Simulation summary

ordered In0.2Al0.8N (space group Cmc2_1) | evGW0 | calculated band gap 4.87 eV [lab value: In0.2Al0.8N (alloy, P63mc): band gap 4.44 eV (film, in the basal plane, 300 K, spectroscopic ellipsometry)]
Al2CdZr (space group P4/mmm), constrained to the ZrGaAl2 lattice | HSEsol+SOC | calculated band gap 0.00 eV
Sc5SiSe4 (space group I4/m), (100) surface, 4.3 Å film | DFT (r2SCAN) | calculated band gap 0.00 eV
Al4Cu2AgIr (space group P3m1) | DFT (r2SCAN) | calculated band gap 0.00 eV